First-principles data

According to r2SCAN, orthorhombic Ga(NH3)H3 (ammonia gallane) [No. 31] has a theoretical smallest direct band-gap energy Eg,dir of 5.60 eV. At the the learned potential PET-MAD (on structures that it relaxed and DFT didn't) level, Lu3Ir7B2 [R-3m] (ion: Cu, by: interstitial) shows a Cu interstitial migration barrier (MLIP) of 0.34 eV. At the r2SCAN+rVV10 level, CsIn2Sb2 [I4/mmm] shows a heat of formation of -0.4 eV atom⁻¹. At the r2SCAN+rVV10 level, a 2D slab of monoclinic Ga3SeS2 [No. 12] (thickness 1 layer) shows a cleavage energy of 0.2 J m⁻². According to PBE, AgCuAl2 [P2/m] (under +2.4% of biaxial strain in the (001) plane (on the ordered crystal's own axes)) has an a of 4.741 angstrom, a unit-cell parameter b of 2.969 angstrom and a unit-cell edge length c of 4.840 angstrom. At the PBE level, Ni3In [P63/mmc] shows a theoretical bandgap energy of 0.0 eV. Experimentally, it has a band gap of 0 eV (a metal, no gap). At the r2SCAN level, VRhSi [Pnma] shows a heat of formation of -0.8 eV atom⁻¹. According to PW91, the rock salt indium monoselenide (110) surface [No. 225] (6.3 Å thick) (remark: doubtful) has a mean density of states in a window of roughly ±0.2 eV centred on EF of 0.379 states/eV per atom. At the HSE06 level, half-Heusler ZrRhBi shows a theoretical bandgap energy of 1.4 eV. At the r2SCAN level, tetragonal SrRu2Ge2 [No. 139] shows an excess of occupied over unoccupied states in the immediate vicinity of EF of -21 % and a smaller of the densities of states just below and just above the Fermi level of 0.32 per eV per atom. According to PBEsol, half-Heusler niobium iron antimonide (P = 3 GPa) has a volume of 17 Å³ per atom. According to PBE+D3(BJ), 2H-tin disulfide has an a of 3.664 angstrom, a unit-cell edge length c of 5.788 angstrom, a theoretical density of 4.512 g/cm³ and a ⟨dNN⟩ of 2.580 angstrom. Experimentally, SnS2 (P-3m1) has a = 3.638, c = 5.88 Å (CdI2 (brucite) type, one-layer hexagonal, single crystal, 300 K, single-crystal X-ray diffraction) and a density of 4.49 g/cm³. According to PBEsol+DMFT at 600 K, paramagnetic, RbCoO2 [I-42d] (double counting: following, kelvin: 600) has a gap in the paramagnetic DMFT spectral function of 1.8 eV, a DMFT long-time local moment along one axis in the paramagnetic state, maximum over sites of 3.6 μ_B and a largest equal-time local moment along one axis in DMFT of 3.67 μ_B. At the r2SCAN+U level, monoclinic Na3Cr2Ti3O10 [No. 10] shows a heat of formation of -2.7 eV atom⁻¹. According to VASP (PBE-D3), H2O adsorbed on MgO(001) under −1% strain has an Eb of 0.513 eV. According to r2SCAN, CaCu2Al3 [P6/mmm] has a volume of 17 Å³ per atom. At the r2SCAN+U level, tetragonal CsO (cesium peroxide) [No. 139] shows a heat of formation of -0.9 eV atom⁻¹. In the lab, Cs2O2 (Immm) shows a formation enthalpy of -120.5 kcal/mol. At the LDA level, bcc molybdenum shows a volume of 15 Å³ per atom. As measured, Mo (Im-3m) has a volume of 15.57 Å³/atom (diffraction). At the r2SCAN level, orthorhombic KOsO2Cl2 [No. 20] shows a theoretical density of 5.38 g/cm³, a decomposition energy (negative if stable) of 171 meV per atom, an atomisation energy per atom of 4.11 eV atom⁻¹ and an electronic density of states at the Fermi level N(EF) of 0.07 per eV per atom. According to r2SCAN, BaSi2B2O8 [P-3] has a magnetic moment of 0.0 μ_B/atom. According to r2SCAN+rVV10, CaThSi3 [Cmmm] has a theoretical density of 5.12 g/cm³, a decomposition energy (negative if stable) of 143 meV per atom, an atomisation energy per atom of 5.10 eV atom⁻¹ and an electronic density of states at the Fermi level N(EF) of 0.47 per eV per atom. According to r2SCAN, tetragonal NbOCl3 (niobium oxytrichloride) [No. 113] has a magnetic moment of 0.0 μ_B/atom. According to r2SCAN, tetragonal Hf2Ge [No. 140] has a bulk modulus of 142 GPa. At the phonons alone in r2SCAN, at 300 K level, cubic Y3InN [No. 221] shows a mean free path of conduction electrons at 300 K with the r2SCAN meta-GGA of 9.6 nm.